compound  space group  case  functional  remark  atomic volume [Å3/atom]  observed
PbSnTe2  P4/mmm  -0.75% (001) biaxial strain  r2SCAN meta-GGA  -  33  -
Sn2TiS3Se3  P3m1  under an applied pressure of 2 GPa  r²SCAN+D3(BJ)  -  22  -
BaSc3HfGeN3  Cmcm  -  r2SCAN meta-GGA  -  17  -
FeZn3  Pm-3m  -  r2SCAN meta-GGA  -  13  -
BaMn2V2O8  I4_1/acd  -  r²SCAN+U  -  13  volume 13.03 Å³/atom (diffraction)
SBr  Aea2  -  rVV10  doubtful: it relaxed to a cell whose proportions differ from the given one's by over 8%  28  volume 30.02 Å³/atom (diffraction)
CsCl-type HoRh  -  -  GGA-PBEsol  -  19  volume 19.26 Å³/atom (diffraction)
LiTlNpI6  P-31c  -  r²SCAN+U  -  44  -
LuTi2B4C  R-3m  -  r2SCAN meta-GGA  -  10  -
Mg2SeTe  P3m1  -0.5% (0001) biaxial strain  DFT-LDA  -  28  -
SiSe2  P-3m1  -  PET-OMat-S+D3(BJ) (machine-learned potential)  -  21  SiSe2 (Ibam): volume 28.28 Å³/atom (diffraction)
MnCu2Zn6  C2/m  -  r2SCAN meta-GGA  -  13  -
Ti3Ni2Cu  P-3m1  -  MACE-MPA-0 (machine-learned potential)  -  14  -
Mg2Mn2S3Te  R3m  -  GGA-PBEsol  -  24  -
Ta5Cr2  R-3m  +0.75% (0001) biaxial strain  PET-OMAD-S (machine-learned potential)  -  16  -
TaMoN  P4/nmm  -  GGA-PBEsol  -  12  volume 12.34 Å³/atom (diffraction)
MgSc2S4  Imma  -  r2SCAN meta-GGA  -  20  MgSc2S4 (Fd-3m): volume 21.43 Å³/atom (diffraction)
ZnSnGe2Cl8  P-1  -  r²SCAN+rVV10  -  26  -
Mg2Ni4Si3  Cmce  -  r2SCAN meta-GGA  -  13  -
Sc2MgO  R-3m  -  r2SCAN meta-GGA  -  17  -
Ba5SrLa2In8  I4/mmm  -1% (100) biaxial strain  r2SCAN meta-GGA  -  35  -
Lu3As2Bi  P-3m1  -  MACE-MPA-0 (machine-learned potential)  -  25  -
CrFe2ZnN  P4/mmm  -  optB88-vdW  -  11  -
Mg2Fe3Ga  R-3m  -  r2SCAN meta-GGA  -  15  -